crystal & space group & system & method & result & measured \\
\hline
Mg3Ag & P63cm & - & r2SCAN meta-GGA & hyperbolic window width 0.00 eV; interband ε$_2$ averaged over 800–2500 nm 37 & - \\
GaPt$_2$ScCa & I$\bar{4}$m2 & - & r2SCAN meta-GGA & DOS at E$_F$ 0.48 per eV per atom & - \\
SnSe$_2$ & P2$_1$/c & - & HSE06+D3 & V/N 32.9 Å³ per atom & SnSe2 (P-3m1): volume 25.64 Å³/atom (diffraction) \\
Ag$_3$PS$_3$ & C2/c & - & HSE06 hybrid DFT & calculated bandgap 2.48 eV & - \\
Cu$_2$IrCa$_2$ & C2/c & - & r2SCAN meta-GGA & DOS at the Fermi level (SOC included) 0.42 per eV per atom; cohesive energy E$_c$ including the spin-orbit interaction 3.88 eV atom⁻¹ & - \\
TiHfGe$_2$O$_8$ & I$\bar{4}$ & 1:1 superlattice & TASK & photon energy at which the absorption coefficient reaches 10 μm⁻¹ 3.494 eV; R at 589 nm 14.09 %; index of refraction at 589 nm 2.202; extinction coefficient k at 589 nm 0.000; index of refraction at 193 nm 2.217; extinction coefficient k at 193 nm 0.892 & - \\
CoNi2Al2 & - & (10-11) film, about 9 Å thick (on the ordered crystal's own axes) & DFT (PBEsol) & unit-cell edge length a 2.634 angstrom; b-axis lattice constant 19.41 angstrom; mean distance to the closest neighbouring atom 2.328 angstrom; thickness excluding van der Waals radii 7.485 angstrom & - \\
HfZr2N & Cmc21 & - & r2SCAN meta-GGA & Bader volume averaged over Hf sites 20.9 Å3; Bader volume averaged over Zr sites 19.1 Å3; Bader volume averaged over N sites 12.1 Å3 & - \\